Simulation summary

Ge2CO6 in C222
functional: DFT-LDA
mean electron mass: 0.50 electron masses

GaAl2P2As in P3m1
functional: GLLB-SC
mean electron mass: 0.34 electron masses

Sc3Li2NaN3Cl3 in Cm
functional: DFT (PBEsol)
remark: doubtful
mean electron mass: 0.90 electron masses

ordered Sc0.6In0.4N in Immm
functional: DFT (PBE)
remark: doubtful
mean electron mass: 0.47 electron masses

ZnSr2N2 in I4/mmm, +2.25% biaxial strain in the (001) plane
functional: TASK
mean electron mass: 0.58 electron masses

magnesite (MgCO3) in R-3c, -0.5% biaxial strain in the (0001) plane
functional: PBE+D4
mean electron mass: 1.15 electron masses

ordered AlAs0.25P0.75 in P-4m2
functional: DFT-LDA
mean electron mass: 0.31 electron masses

CaB2C4 in Amm2
functional: r2SCAN meta-GGA
mean electron mass: 0.08 electron masses

AgNCO in R3m
functional: DFT (PBEsol)
mean electron mass: 0.70 electron masses

Be2ZnI4Br2 in P42/m
functional: r²SCAN+rVV10
mean electron mass: 0.89 electron masses

RbO3Cl in R3m
functional: MS2
mean electron mass: 1.16 electron masses

SrHBr in P4/nmm
functional: r²SCAN+rVV10
mean electron mass: 0.52 electron masses

fluorite-type strontium fluoride, +1.5% biaxial strain in the (110) plane, other dimensions held
functional: vdW-DF-cx
mean electron mass: 0.51 electron masses

PtK2C2 in P-3m1, +3% uniaxial strain along [11-20], other dimensions held
functional: DFT (PBE)
remark: doubtful
mean electron mass: 0.25 electron masses

Ga2AlInO6 in R3
functional: DFT (PBE)
mean electron mass: 0.25 electron masses

beta-cristobalite SiO2 in I-42d, at 4 GPa
functional: PBE+D3
mean electron mass: 0.52 electron masses
experimental value: SiO2 (amorphous): electron mass 0.5 m_e (film, tunnelling effective mass, thermally grown thin oxide, Fowler-Nordheim tunnelling)

zinc-blende ZnSe in F-43m, +1% uniaxial strain along [001]
functional: rSCAN
mean electron mass: 0.12 electron masses
experimental value: unstrained ZnSe (F-43m): electron mass 0.13 m_e

Ca2AsI in R-3m
functional: DFT-LDA
remark: doubtful
mean electron mass: 0.41 electron masses

B2SbP in P-4m2
functional: MS2
mean electron mass: 0.34 electron masses

GaBP2 in P3m1
functional: MS2
mean electron mass: 0.32 electron masses

MgBeSe2 in P3m1
functional: LDA+SOC
mean electron mass: 0.21 electron masses

AlBN2 in P-4m2, +1% biaxial strain in the (110) plane
functional: optB88-vdW
mean electron mass: 0.42 electron masses

ordered AlAs0.5P0.5 in P3m1, 1 + 1 superlattice
functional: PW91
remark: doubtful
mean electron mass: 0.33 electron masses

MgO in Fm-3m, -1.6% uniaxial strain along [001]
functional: PBE+D3
mean electron mass: 0.36 electron masses

Mn2Cs3GeCl9 in Amm2
functional: r²SCAN+rVV10
mean electron mass: 0.64 electron masses

MgCdS2 in R-3m
functional: DFT (PBEsol)
mean electron mass: 0.28 electron masses

ordered Sc0.5In0.5N in P4/mmm, 1 + 1 superlattice
functional: DFT (PBEsol)
mean electron mass: 0.11 electron masses

B2AsSb in R3m, -3% uniaxial strain along [0001]
functional: PBE+D3
mean electron mass: 0.32 electron masses

GaAlN2 in R3m, at 1.5 GPa
functional: DFT (PBEsol)
mean electron mass: 0.23 electron masses

ordered Sn0.5Si0.5O2 in I-4, -3.6% uniaxial strain along [001]
functional: DFT (PBEsol)
mean electron mass: 0.60 electron masses

BN in F-43m
functional: r2SCAN meta-GGA
mean electron mass: 0.37 electron masses

MgIn2S4 (magnesium indium sulfide) in Fd-3m
functional: DFT-LDA
mean electron mass: 0.15 electron masses